Calculated properties

hybrid DFT (HSE06) predicts that BiCsSe2 (R-3m) has a computed band gap of 1.6 eV.

r2SCAN+rVV10 gives RuSrPH (P4/nmm) a V/N of 17 Å3/atom.

DFT (PBE) predicts that the (11-20) surface of FeNi (R-3m) (5.0 Å film) has a WF of 4.3 eV.

DFT (PBEsol) predicts that AgScO2 (P63/mmc) has a lowest zone-centre optic mode frequency (negative when imaginary) of 38.06 cm^-1, an orientation-averaged phonon thermal conductivity at 300 K of 20.04 W/(m K), a κL (⊥ c, 300 K) of 16.61 W/(m K), a κL,c(300 K) of 26.90 W/(m K) and an orientation-averaged phonon thermal conductivity at 300 K for isotopically pure material of 20.12 W/(m K).

hybrid DFT (HSE06) predicts that WSn2O6 (P3) has a computed lowest direct bandgap of 2.07 eV.

DFT (PBEsol) predicts that Ga2AlN3 (P3m1) has a C33 of 407.0 GPa, a C44 of 94.60 GPa, a Poisson's ratio (Voigt–Reuss–Hill average) of 0.260, a HV (empirical estimate) of 16.64 GPa, a polycrystalline P-wave velocity of 8.076 km/s and a transverse elastic wave velocity in the polycrystal of 4.599 km/s.

DD-RSH-CAM with spin-orbit coupling predicts that BeRbPO4 (Pna2_1) has a computed band gap of 9.9 eV.

DFT (PBE) gives Cu3PS2Se2 (C2) (+4.5% shear strain between [100] and [010]) a computed band gap of 0.4 eV.

DFT (r2SCAN) predicts that Al2PAs (P3m1) (-2% biaxial strain parallel to (0001)) has an ε(0) of 10.

EAM (force field) gives B2 AlCo (Pm-3m) (uniaxial [110] strain of +2.25%, laterally clamped) a lowest zone-centre optic mode frequency (negative when imaginary) of 333.7 cm^-1.

r2SCAN+rVV10 gives Rb2Tl2Al3F13 (C2/m) a bulk modulus B of 46 GPa.

DFT (r2SCAN) predicts that InV2N (P6_3/mmc) (NM calculation) has a ρ_calc of 7.19 g/cm³, an atomization energy per atom of 4.83 eV atom⁻¹ and a density of states at the Fermi energy of 0.57 per eV per atom.

DFT (r2SCAN) predicts that GaPtZr (P-62m) has a ρ_calc of 11.20 g/cm³, a ΔE vs. competing phases of 9 meV atom⁻¹, an atomization energy per atom of 5.81 eV atom⁻¹ and a density of states at the Fermi energy of 0.21 per eV per atom.

DFT (r2SCAN) gives Ag (Fm-3m) (pressure: 15 GPa) a N(E) within ~0.2 eV of EF of 0.238 states/eV per atom, a mean carrier speed at the Fermi energy of 15.32 10⁵ m/s, an isotropically averaged Drude plasma energy of 9.786 eV and a ρ0λ averaged over transport directions of 7.971 10⁻¹⁶ Ω m². As measured, Ag (Fm-3m) at ambient pressure has a plasma energy of 9.1 eV (Drude, interband term separate).

DFT (PBE) gives Au2Ca (Imma) a ρ_calc of 10.43 g/cm³, a ΔE vs. competing phases of -44 meV atom⁻¹, an atomization energy per atom of 3.39 eV atom⁻¹ and a density of states at the Fermi energy of 0.32 per eV per atom.

DFT (PBE) gives β-PdH a V/N of 9 Å3/atom. Measurements on it find a volume of 8.12 Å³/atom (diffraction).

DFT (PBEsol) predicts that AlNbC2 (P3m1) (remark: without LO-TO splitting) has a maximum zone-center phonon frequency (no LO-TO splitting) of 675 cm^-1.

DFT (PBEsol) gives BiSb3 (Fm-3m) a V/N of 27 Å3/atom.

r2SCAN+rVV10 predicts that YbLiAs (P-62m) has a total magnetic moment per atom of 0.0 μ_B/atom.

anisotropic Eliashberg theory in r2SCAN predicts that Al2ZnMo (I4/mmm) has a Tc (anisotropic Eliashberg, r2SCAN) of 0.7 K.

r2SCAN+D4 gives CuC4N3 (P21) an ε(0) of 5.

DFT (r2SCAN) predicts that ZnLi4N2 (Immm) (NM calculation) has a heat of formation of -0.4 eV atom⁻¹.

MACE-MPA-0 (machine-learned potential) predicts that AlRuTi (I4mm) (remark: without LO-TO splitting) has a maximum zone-center phonon frequency (no LO-TO splitting) of 307 cm^-1.

DFT (r2SCAN) predicts that Rh2FeTi (Fm-3m) has a ρ_calc of 9.22 g/cm³, an atomization energy per atom of 5.59 eV atom⁻¹ and a density of states at the Fermi energy of 1.051 per eV per atom.